Crystal & Space group & System & Functional & Remark & Result & experiment \\
\hline
Nb2CrMo3 & R-3m & - & HSE12s & - & density of states within about 0.4 eV of the Fermi energy 0.664 states/eV per atom; mixing enthalpy with respect to Fd$\bar{3}$m NbCr$_2$ and Fd$\bar{3}$m NbMo$_2$ -19.01 meV atom⁻¹ & - \\
MgZnTe2 & P-4m2 & Li on Mg's site & r2SCAN+rVV10 with HSE06 band edges & further charges may be stable & ε(0/-1) − E$_v$ 0.38 eV; E$_c$ − ε(0/-1) 2.17 eV & - \\
Hf$_4$IrAg & P4/mmm & - & r²SCAN & - & calculated energy band gap 0.00 eV & - \\
TaRhP & Pnma & (001) facet, slab thickness = 14.3 Å & PBEsol & - & surface energy 2.44 J/m2 & - \\
Ba$_2$CaB$_6$O$_{12}$ & R$\bar{3}$ & - & HSE06 & - & calculated direct gap E$_g$^dir 7.17 eV; calculated band gap in the presence of spin-orbit coupling 6.83 eV & optical gap = 6.97 eV (single crystal, UV transmission cutoff) \\
C$_3$H$_5$N$_3$O$_8$ & Cmc2$_1$ & at a pressure of 4 GPa & r2SCAN+D3(BJ) & - & distance from C to its farthest first-shell neighbor 1.083 Å; ΔV/V -13.91 % & - \\
UCoSn & P-62m & - & r²SCAN & - & shear modulus μ 57.1 GPa; elastic modulus (E) 146 GPa; transverse contraction ratio 0.28; crystallographic density D$_x$ 11.7 g cm⁻³; bulk modulus under hydrostatic loading 108 GPa; A$_U$ 0.15 & - \\
In$_3$NAsSb & Cm & (010) facet, slab thickness = 6.1 Å & HSE06 & - & surface ionisation energy 5.29 eV & - \\
theta-AlF$_3$ & - & - & GW (G0W0@r2SCAN) & - & calculated energy band gap 13.30 eV & AlF3 (R-3c): band gap = 11.0 eV (approximate value) \\
Ag$_8$SnSe$_6$ & Pmn2$_1$ & - & LDA & it relaxed far from the starting structure & calculated energy band gap 0.00 eV & band gap = 0.8 eV (powder, optical absorption) \\
Ca$_4$HfZr$_3$S$_{12}$ & Pm & - & HSE06 & - & formation energy per atom -1.92 eV/atom & - \\
Zr$_4$FeN$_2$ & Cmcm & compare: mixture & LDA against the same mixture relaxed again & - & LDA decomposition energy (compound minus competing-phase mixture) 1 meV atom⁻¹ & - \\
KCN$_7$ & P2$_1$/c & - & r²SCAN & - & frequency of the highest polar LO mode 2276 cm⁻¹ & - \\
NaCeMgBr$_6$ & P$\bar{3}$1c & - & r2SCAN+U & - & ΔE$_{hull}$ 30 meV atom⁻¹; crystallographic density D$_x$ 3.83 g cm⁻³ & - \\
CsBi$_2$Br$_7$ & P$\bar{1}$ & - & r2SCAN+rVV10 & - & magnetization M 0.00 μB/atom & - \\
InGaSn & I4mm & - & r²SCAN & elastically unstable & elastic stiffness constant C$_{11}$ 54.7 GPa; elastic stiffness constant C$_{12}$ 49.8 GPa; elastic stiffness constant C$_{13}$ 37.3 GPa; elastic stiffness constant C$_{33}$ 62.5 GPa; elastic stiffness constant C$_{44}$ 6.0 GPa; elastic stiffness constant C$_{66}$ -0.6 GPa & - \\
HfPd$_{12}$Al$_3$ & P4/mmm & - & r²SCAN & - & Hf 5d PDOS per atom integrated over occupied states 2.7; occupied Hf 5d band center relative to the Fermi level -3.12 eV; Pd 4d PDOS per atom integrated over occupied states 9.3; occupied Pd 4d band center relative to the Fermi level -2.88 eV; Al 3p PDOS per atom integrated over occupied states 1.9; occupied Al 3p band center relative to the Fermi level -3.88 eV & - \\
Li$_7$NbO$_6$ & R3 & Cl$_{\mathrm{O}}$ defect, 9b position, fractional coordinates 0.05, 0.35, 0.93, optimal growth conditions for forming the defect & r2SCAN with HSE06 band edges & further charges may be stable; The perfect crystal gains by a distortion that a defect or a carrier set off in another calculation, so it is probably unstable at 0 K, and these numbers are for the undistorted form & E$_f$(q = 0, E$_F$ = E$_{VBM}$) 2.49 eV; E$_f$(q = -1, E$_F$ = E$_{VBM}$) 8.54 eV & - \\
TiNbAl & P63/mmc & +3.6% shear strain between [11-20] and [1-100] & HSE06 & - & calculated energy band gap 0.00 eV & - \\
BiSO & I4/mmm & (100) facet, slab thickness = 7.8 Å & HSEsol+SOC & doubtful: it includes the strain energy of another functional's geometry & surface energy 0.43 J/m2 & - \\
Y6Ni13Al4 & Im-3m & - & r²SCAN & - & Re(ε) at 633 nm -7.9; optical dielectric constant (imaginary part, 633 nm) 23 & - \\
Nb7Co6 & R-3m & - & r²SCAN & - & max. phonon frequency 313 cm⁻¹; mean vibrational frequency 181 cm⁻¹; Debye temperature from the mean phonon frequency 347 K; maximum phonon gap 0 cm⁻¹; phonon zero-point energy E$_{ZP}$ 33.6 meV atom⁻¹; c$_V$(298 K) 0.302 kJ/(kg K) & - \\
zincospiroffite (Zn$_2$Te$_3$O$_8$) & - & (001) facet, O-terminated, with Te beneath, from the bulk band edges & r²SCAN & - & surface ionisation energy 6.13 eV & - \\
Sc$_3$IrGa$_3$Ge$_2$ & P$\bar{6}$2m & - & r²SCAN & - & absolute value of the nuclear quadrupole coupling constant of gallium 38.7 MHz; highest-frequency Ga NQR line 19.9 MHz; EFG V$_{zz}$ (Ge) -8.13 ×10²¹ V/m²; (V$_{xx}$ − V$_{yy}$)/V$_{zz}$ at the Ge site 0.00; absolute value of the nuclear quadrupole coupling constant of germanium 38.5 MHz; highest-frequency Ge NQR line 6.42 MHz & - \\